In the lab, Bi2Te3 (R-3m) shows a linear thermal expansion coefficient of 14 10⁻⁶/K (in the basal plane, 295 K) and a linear thermal expansion coefficient of 21.3 10⁻⁶/K (along c, 300 K). Calculations on rhombohedral Bi2Te3 [R-3m] with r2SCAN+rVV10 yield an axial thermal expansivity (1/a)(da/dT) at 300 K of 12.5 ppm/K, a linear thermal expansion coefficient α_b at 300 K of 12.5 ppm/K and a lattice thermal expansion coefficient (1/c)(dc/dT) at 300 K of 14.9 ppm/K.